Calculated properties

[PBEsol+DMFT] monoclinic ruthenium monosilicide (RuSi) (C2/m): electronic heat capacity coefficient γ = 6.058 mJ/(mol K²)
[r2SCAN] Zr6RhZn5 (Immm): energy above hull = 44 meV/atom, cohesive energy = 4.28 eV/atom, states at Fermi level = 0.60 per eV per atom, unenhanced Sommerfeld coefficient = 17.0 mJ/(mol K²), density = 7.41 g/cm³
[r2SCAN] monoclinic Ca4In5Ga2 (P2/m): energy above hull = 128 meV/atom, cohesive energy = 2.83 eV/atom, states at Fermi level = 0.49 per eV per atom, unenhanced Sommerfeld coefficient = 12.6 mJ/(mol K²), density = 5.06 g/cm³
[r2SCAN] Sc6WO12 (R-3): volume at 300 K = 11.45 Å³/atom, density at 300 K = 4.93 g/cm³, static bulk modulus = 181 GPa, bulk modulus at 0 K = 176 GPa, bulk modulus at 300 K = 174 GPa, heat capacity at constant pressure at 300 K = 361 J/(mol K) [measured: volume = 11.66 Å³/atom (diffraction)]
[r2SCAN] monoclinic Ca4Ag5Zn2 (P2/m): energy above hull = 51 meV/atom, cohesive energy = 2.58 eV/atom, states at Fermi level = 0.46 per eV per atom, unenhanced Sommerfeld coefficient = 11.9 mJ/(mol K²), density = 5.33 g/cm³
[r2SCAN] monoclinic Ni2PdZn8 (C2/m): energy above hull = 30 meV/atom, cohesive energy = 2.53 eV/atom, states at Fermi level = 0.25 per eV per atom, unenhanced Sommerfeld coefficient = 6.4 mJ/(mol K²), density = 8.66 g/cm³
[r2SCAN] orthorhombic Ba4Ir3O10 (Cmce): energy above hull = 0.0 meV/atom, cohesive energy = 5.38 eV/atom, states at Fermi level = 0.07 per eV per atom, unenhanced Sommerfeld coefficient = 2.7 mJ/(mol K²), density = 8.41 g/cm³, formation energy with spin-orbit coupling = -1.986 eV/atom [measured: Ba4Ir3O10 (P21/c): Sommerfeld coefficient = 17 mJ/(mol K²) (insulator, linear term from 0.2 to 2.5 K)]
[PBEsol+DMFT] Nb3In (Pm-3n), at 3 GPa: electronic heat capacity coefficient γ = 20.812 mJ/(mol K²)
[PBEsol+DMFT] Ir2Co3PtAl2 (Pmmm), +1% biaxial strain in the (001) plane, other dimensions held: electronic heat capacity coefficient γ = 60.536 mJ/(mol K²)
[a learned potential, harmonic, on a structure that the potential relaxed and DFT didn't] triclinic Ag8InAl6MoF32 (P-1): ratio of the lowest phonon gap's upper edge to its lower (1 if there is no gap) by a learned potential = 1.02, zero-point energy by a learned potential = 54.6 meV per atom, vibrational entropy at 298 K by a learned potential = 1234 J/(mol K)
[PBEsol+DMFT] trigonal Pt3NbSe2Te6 (P3m1): electronic heat capacity coefficient γ = 20.20 mJ/(mol K²)
[r2SCAN] cubic MgAg2Ga (Fm-3m): energy above hull = 8 meV/atom, cohesive energy = 2.69 eV/atom, states at Fermi level = 0.20 per eV per atom, unenhanced Sommerfeld coefficient = 1.92 mJ/(mol K²), density = 7.57 g/cm³
[PBEsol+DMFT] orthorhombic VMoN2 (Pmm2): electronic heat capacity coefficient γ = 5.844 mJ/(mol K²)
[r2SCAN] trigonal UCu2P2 (P-3m1): energy above hull = 0.0 meV/atom, states at Fermi level = 0.28 per eV per atom, unenhanced Sommerfeld coefficient = 3.35 mJ/(mol K²), density = 8.40 g/cm³, formation energy with spin-orbit coupling = -0.739 eV/atom
[r²SCAN+rVV10] Ag2PbPdBr8 (P2/m): energy above hull = 55 meV/atom, cohesive energy = 2.64 eV/atom, states at Fermi level = 0.32 per eV per atom, unenhanced Sommerfeld coefficient = 9.1 mJ/(mol K²), density = 5.69 g/cm³, formation energy with spin-orbit coupling = -0.467 eV/atom
[r2SCAN] Ti5MoN6 (C2/m): energy above hull = 34 meV/atom, cohesive energy = 6.49 eV/atom, states at Fermi level = 0.44 per eV per atom, unenhanced Sommerfeld coefficient = 12.6 mJ/(mol K²), density = 6.07 g/cm³
[PBEsol+DMFT] tetragonal WPd2Pt (I4/mmm), (001) plane strained biaxially by +1.5%: electronic heat capacity coefficient γ = 6.072 mJ/(mol K²)
[r2SCAN] tetragonal In2Al2AsSb3 (P-4m2): lowest optical phonon at the zone centre (negative if imaginary) = 38.15 cm⁻¹, mean linear thermal expansion coefficient at 300 K = 5.223 10⁻⁶/K, mean Grüneisen parameter at 300 K = 0.649, heat capacity at constant pressure at 300 K = 187.76 J/(mol K), entropy at 298.15 K = 293.84 J/(mol K)
[r2SCAN] rhombohedral CoNi2Cu (R3m): energy above hull = 62 meV/atom, cohesive energy = 4.43 eV/atom, states at Fermi level = 0.90 per eV per atom, unenhanced Sommerfeld coefficient = 8.48 mJ/(mol K²), density = 9.23 g/cm³
[r²SCAN+rVV10] tetragonal AgIn2Se4 (P-42m): energy above hull = 88 meV/atom, cohesive energy = 3.19 eV/atom, states at Fermi level = 0.61 per eV per atom, unenhanced Sommerfeld coefficient = 10.15 mJ/(mol K²), density = 5.55 g/cm³
[r2SCAN] hexagonal FeCo6Ge (P-6m2): energy above hull = 158 meV/atom, cohesive energy = 4.56 eV/atom, states at Fermi level = 1.02 per eV per atom, unenhanced Sommerfeld coefficient = 19.28 mJ/(mol K²), density = 8.97 g/cm³
[PBEsol+DMFT] tetragonal MoAg4 (I4/mmm): electronic heat capacity coefficient γ = 6.965 mJ/(mol K²)
[r2SCAN] beta-molybdenum diboride (MoB2): specific heat at 300 K = 0.416 J/(g K), electrons part of heat capacity = 0.6 J/(mol K)
[PBEsol+DMFT] orthorhombic Re3Pd5 (Cmmm): electronic heat capacity coefficient γ = 24.344 mJ/(mol K²)